{"formula": "tetragonal K₂SrP₄O₁₂", "sg": "I4̄", "case": "K-site vacancy", "xc": "r²SCAN with HSE06 band edges", "remark": "further charges may be stable", "unpaired electrons (charge 0)": 1, "unpaired electrons (charge -1)": 0.00}
{"formula": "TiNbGaAl", "sg": "Pmmm", "case": "-2% biaxial strain in the (100) plane", "xc": "DFT (PBEsol)", "volume [Å³/atom]": 15.5}
{"formula": "rhombohedral Na₃LaCl₆ (112̄0)", "sg": "R3̄", "case": "10.5 Å slab", "xc": "DFT (PBEsol)", "surface electron affinity [eV]": 3.06}
{"formula": "tetragonal ZrTiAs", "sg": "I4/mmm", "xc": "DFT (r2SCAN)", "phonon energy below which half of the resistivity at 77 K lies [meV]": 19}
{"formula": "hexagonal Ta₄AuC₂S", "sg": "P6̄m2", "xc": "DFT (r2SCAN)", "absorption of a small sphere in water (400 to 700 nm) [μm²/μm³]": 16, "absorption of a small sphere in water (700 to 1350 nm) [μm²/μm³]": 3.6}
{"formula": "ZrNiSi", "sg": "Pnma", "xc": "HSE06+SOC", "undoped conductivity over relaxation time (a, 300 K) [×10¹⁸ per Ω m s]": 21, "undoped conductivity over relaxation time (a, 600 K) [×10¹⁸ per Ω m s]": 23, "undoped conductivity over relaxation time (a, 900 K) [×10¹⁸ per Ω m s]": 26, "undoped conductivity over relaxation time (b, 300 K) [×10¹⁸ per Ω m s]": 38, "undoped conductivity over relaxation time (b, 600 K) [×10¹⁸ per Ω m s]": 42, "undoped conductivity over relaxation time (b, 900 K) [×10¹⁸ per Ω m s]": 49}
{"formula": "monoclinic gadolinium pyrosilicate (111)", "sg": "C2/m", "xc": "DFT (r2SCAN)", "surface energy [J/m2]": 1.29}
{"formula": "rhombohedral In₃Ga₄P₇", "sg": "R3m", "xc": "DFT (r2SCAN)", "lowest optical phonon at the zone centre (negative if imaginary) [cm⁻¹]": 37.42, "mean lattice thermal conductivity at 300 K [W/(m K)]": 35.62, "lattice thermal conductivity across the c axis at 300 K [W/(m K)]": 39.85, "lattice thermal conductivity along the c axis at 300 K [W/(m K)]": 27.15, "mean lattice thermal conductivity at 300 K with a single isotope of each element [W/(m K)]": 36.61}
{"formula": "CuCrZrS4", "sg": "P2/m", "xc": "DFT (r2SCAN)", "hole mass (at 3° from [101]) [m_e]": 0.13, "hole mass (at 5° from [10−1]) [m_e]": 1.0, "hole mass (along b) [m_e]": 1.0}
{"formula": "Nd2O3", "sg": "P-3m1", "xc": "OFR2", "volume [Å³/atom]": 14.7, "expt.": "Nd2O3 (P321): volume 15.35 Å³/atom (diffraction)"}
{"formula": "hexagonal Ba₃V₂Se₃S₄", "sg": "P6₃", "xc": "r²SCAN+rVV10 and PBEsol+U", "remark": "signs depend on the cell's orientation", "piezoelectric stress coefficient (e14) [C/m²]": -0.01, "piezoelectric stress coefficient (e15) [C/m²]": -0.12, "piezoelectric stress coefficient (e31) [C/m²]": -0.32, "piezoelectric stress coefficient (e33) [C/m²]": 0.33}
{"formula": "triclinic Bi₄O₇", "sg": "P1̄", "xc": "PBEsol+D3", "remark": "doubtful: it includes the strain energy of another functional's geometry", "energy of formation [eV/atom]": -1.20}
{"formula": "orthorhombic CaCdGa₃", "sg": "F222", "xc": "PBEsol+D3(BJ)", "volume [Å³/atom]": 19.6}
{"formula": "tetragonal SrIn₄Ge₃", "sg": "P4/mmm", "xc": "hybrid DFT (HSE06)", "calculated band gap [eV]": 0.00}
{"formula": "trigonal Hf₂SnZrSe₈", "sg": "P3m1", "xc": "hybrid DFT (HSE06)", "calculated band gap [eV]": 1.00}
{"formula": "triclinic C₁₂H₁₀ClFN₂O₂", "sg": "P1̄", "xc": "r²SCAN+rVV10", "gap slope with pressure [meV/GPa]": -32.8, "calculated gap slope with log volume [eV]": 0.37, "calculated least direct gap slope with log volume [eV]": 0.82, "hydrostatic bulk modulus [GPa]": 11.3}
{"formula": "RuW2N3", "sg": "R32", "xc": "PET-MAD-S 1.6 (machine-learned potential)", "lowest optical phonon at the zone centre (negative if imaginary) [cm⁻¹]": -264.7}
{"formula": "orthorhombic KTlTe", "sg": "Pnma", "xc": "r²SCAN+rVV10", "energy of formation [eV/atom]": -0.78}
{"formula": "trigonal Al₃PAs₂", "sg": "P3m1", "xc": "DFT-LDA", "hole mass (harmonic mean over directions) [m_e]": 0.278}
{"formula": "tetragonal Y₂Pd₁₄B₅", "sg": "I4₁/amd", "xc": "DFT (r2SCAN)", "interband ε2 (0.5 eV)": 88, "interband ε2 (0.75 eV)": 53, "interband ε2 (1 eV)": 32, "interband ε2 (1.25 eV)": 29, "interband ε2 (1.5 eV)": 26, "interband ε2 (2 eV)": 21}
{"formula": "rhombohedral AlCrO₃", "sg": "R3̄", "xc": "r²SCAN+U", "net moment [μB/atom]": 0.00}
{"formula": "tetragonal NaSr₁₄B₅N₁₅", "sg": "P4/m", "xc": "DFT (r2SCAN)", "remark": "the magnetic order is undecided", "net moment [μB/atom]": 0.03}
{"formula": "orthorhombic BaSm₂Te₄", "sg": "Pnma", "xc": "r²SCAN+rVV10", "energy of formation [eV/atom]": -1.85}
{"formula": "InGa2As3", "sg": "Cmc21", "xc": "DFT (r2SCAN)", "density [g/cm³]": 5.400, "mean distance to the nearest neighbour [Å]": 2.481, "lattice constant a [Å]": 4.095, "lattice constant b [Å]": 21.30, "lattice constant c [Å]": 6.754, "mean distance from the As site to its 4 nearest neighbours [Å]": 2.520}
{"formula": "triclinic C₁₉N", "sg": "P1̄", "xc": "r²SCAN+rVV10", "volume [Å³/atom]": 8.6}
{"formula": "orthorhombic Li₅MnCl₈", "sg": "Cmmm", "xc": "hybrid DFT (HSE06)", "sizes of the largest moments within atomic spheres (Mn) [μB]": 3.76}
{"formula": "hexagonal TiNb₂AlB₈", "sg": "P6/mmm", "xc": "DFT (r2SCAN)", "electrons per atom (filled shells, Ti 3d)": 2.9, "band centre from the Fermi level (filled shells, Ti 3d) [eV]": -3.63, "electrons per atom (filled shells, Nb 4d)": 4.1, "band centre from the Fermi level (filled shells, Nb 4d) [eV]": -4.19, "electrons per atom (filled shells, Al 3p)": 1.4, "band centre from the Fermi level (filled shells, Al 3p) [eV]": -8.78}
{"formula": "FePt(101) (P4/mmm)/ZnSiO₃(100) (C2/c)", "xc": "r²SCAN+rVV10", "remark": "this method failed a lab check: work of separation", "work of separation [J/m²]": 1.69}
{"formula": "orthorhombic Hf₃MoCu₂", "sg": "Cmmm", "xc": "DFT (r2SCAN)", "remark": "57% if the elements aren't told apart", "share of the equilibrium shape on its main form of face [%]": 32}
{"formula": "8H-zinc sulfide", "case": "evaluated at temperature T = 600 K", "xc": "DFT (r2SCAN)", "cubic forces at classical thermal displacements percent of harmonic": 29, "four phonon percent of heat carrying phonons scattering": 30, "tunnelling percent of conductivity": 3}
{"formula": "Ba9Te2SeC9", "sg": "P-62m", "xc": "SCAN+rVV10", "remark": "doubtful: it includes the strain energy of another functional's geometry", "energy of formation [eV/atom]": -0.63}
{"formula": "tetragonal Mg₃₀ZnTiO₃₂", "sg": "P4/mmm", "xc": "r²SCAN+U", "mean electron mass [m_e]": 0.38}